DFT results

| compound | space group | system | functional | remark | result | expt. |
|---|---|---|---|---|---|---|
| La3Cu4Al2 intermetallic | C2/m | - | r2SCAN meta-GGA | - | unscreened plasma energy of the conduction electrons 3.24 eV; minimum unscreened plasma energy over polarizations 2.75 eV; lowest volume plasmon energy E_p 12.27 eV; negative of the ratio of the real to the imaginary part of the permittivity at 633 nm 0.58; absorptance averaged over the solar spectrum in the opaque limit 36 %; daylight transmittance of a 10 nm film 30 % | - |
| SrTiO3 | R-3c | Eu on Sr's site | r2SCAN with HSE06 band edges | By its imaginary polar vibration the perfect crystal would distort at 0 K, and these numbers are for the undistorted form | emission FWHM at 300 K for hole capture in charge state 0 0.47 eV | - |
| Ba2ZnBiP (barium zinc bismuth phosphide) | P21/m | evaluated at temperature T = 300 K | r2SCAN+rVV10 | - | lattice contribution to the thermal conductivity along a within one grain of size 100 nm 0.69 W/m·K; intragrain lattice thermal conductivity along b for a grain size of 100 nm 1.9 W/m·K; grain-interior phonon thermal conductivity parallel to c at 100 nm grain size 0.74 W/m·K | - |
| Sn2BiSb2 (tin bismuth antimonide) | R-3m | - | r2SCAN+rVV10 | - | G 25.5 GPa; Young's modulus 66.5 GPa; Poisson's ratio 0.30; density 7.72 g cm⁻³; bulk modulus B 56.2 GPa; universal anisotropy index A^U 3.3 | - |
| Ba3Bi2S7 (barium bismuth sulfide) | I4/mmm | - | r2SCAN meta-GGA | - | computed VBM–CBM gap 0.0 eV | - |
| NiCu8 intermetallic | I4/mmm | - | GFN1-xTB (tight binding) | - | wavenumber of the lowest-lying optical phonon at the Brillouin zone centre (negative if imaginary) 86.11 1/cm | - |
| rhodonite (manganese(II) metasilicate) | P-1 | - | r2SCAN+U | the magnetic order is undecided | total magnetic moment per atom 0.2 μB/atom | - |
| Cu2ZnMnTe4 (copper zinc manganese telluride) | I-42m | - | r2SCAN+rVV10 | - | high-frequency edge of the phonon DOS 218 1/cm; phonon band center 126 1/cm; Debye temperature from the first moment of the phonon density of states 241 K; maximum phonon gap 25 1/cm; phonon zero-point energy E_ZP 23.3 meV/atom; constant-volume specific heat capacity at 298 K 0.254 J/(g K) | - |
| Ca3LaCr2Ti2O12 | P1 | - | r2SCAN+U | - | elastic constant C45 -3.1 GPa; elastic constant C46 0.9 GPa; elastic constant C56 0.4 GPa | - |
| PtNi5Si6 | Pmm2 | - | r2SCAN meta-GGA | - | density of states within about 0.4 eV of the Fermi energy 0.263 states/eV per atom | - |
| NaCaSiO3(OH) | P21 | - | r2SCAN meta-GGA | - | energy above the ground-state hull 0.0 meV/atom; cohesion energy 5.32 eV atom⁻¹; density 2.80 g cm⁻³ | - |
| brannerite-type zinc metavanadate | C2/m | substitutional Li on the Zn site | DD-RSH-CAM | - | E(2+/3+) - E_VBM 0.39 eV; E_CBM - E(2+/3+) 4.48 eV | - |
| Mg2TiO4 | Pbam | - | r2SCAN meta-GGA | - | unsigned quadrupole coupling constant (QCC) of Ti 11.6 MHz; highest pure quadrupole resonance frequency of titanium 2.48 MHz | - |
| B-Ta2O5 | C2/c | Y on Ta's site | r2SCAN with HSE06 band edges | further charges may be stable | free-to-bound emission linewidth at 300 K (electron capture in charge state -1) 0.73 eV | - |
| Ba2RuIrGe2 | P-4m2 | - | r2SCAN+rVV10 | - | bulk modulus B 34 GPa | - |
| Ba4H4ICl3 | P4mm | - | r2SCAN+rVV10 | - | nearest-neighbour Ba–H distance 2.62 angstrom; nearest-neighbour Ba–Cl distance 3.12 angstrom; nearest-neighbour Ba–I distance 3.48 angstrom | - |
| ordered BaCd0.5Zn0.5OS | P3m1 | (11-20) face, 6.1-Å-thick slab | HSE06 hybrid DFT | - | surface ionisation energy 5.2 eV | - |
| UFe4Al8 intermetallic | I4/mmm | - | GGA-PBEsol | - | resistivity ρ at 300 K 54 uOhm cm | - |
| Hf3V3C5N | P4/mmm | - | PBEsol+DMFT | - | largest lasting magnetic moment of any d shell in the paramagnetic regime 1.191 Bohr magnetons; largest instantaneous d-shell magnetic moment 2.008 Bohr magnetons; quasiparticle mass enhancement factor m*/m_b 1.928 | - |
| CaIn2Se4 (calcium indium selenide) | Cccm | - | r2SCAN+rVV10 | - | mean Ca on-site force constant 40 N/m; mean In on-site force constant 142 N/m; mean Se on-site force constant 104 N/m | - |
| Bi4Ge3O12 (bismuth orthogermanate) | I-43d | - | PBE0 | - | optical dielectric constant 3.86 | electronic permittivity 4.335 (cubic eulytite, single crystal, 300 K, IR reflectivity) |
| Mg8Zn2Al intermetallic | Immm | - | r2SCAN meta-GGA | - | electric field gradient V_zz at Zn -0.96 ×10²¹ V/m²; Zn-site field-gradient asymmetry parameter 0.81; unsigned quadrupole coupling constant (QCC) of Zn 2.82 MHz; highest pure quadrupole resonance frequency of zinc 0.770 MHz; electric field gradient V_zz at Al -0.42 ×10²¹ V/m²; Al-site field-gradient asymmetry parameter 0.46 | - |
| HfSe3 | P21/m | - | HSE06 hybrid DFT | - | computed minimum vertical gap between the valence and conduction bands 1.29 eV; computed E_g (with SOC) 0.81 eV; computed smallest direct gap including spin–orbit coupling (SOC) 1.22 eV | optical gap 1.02 eV (ZrSe3 type, diffuse reflectance spectroscopy) |
| Hg4S3Se | I4/mmm | - | PET-MAD-S 1.6 (machine-learned potential) | - | wavenumber of the lowest-lying optical phonon at the Brillouin zone centre (negative if imaginary) 40.04 1/cm | - |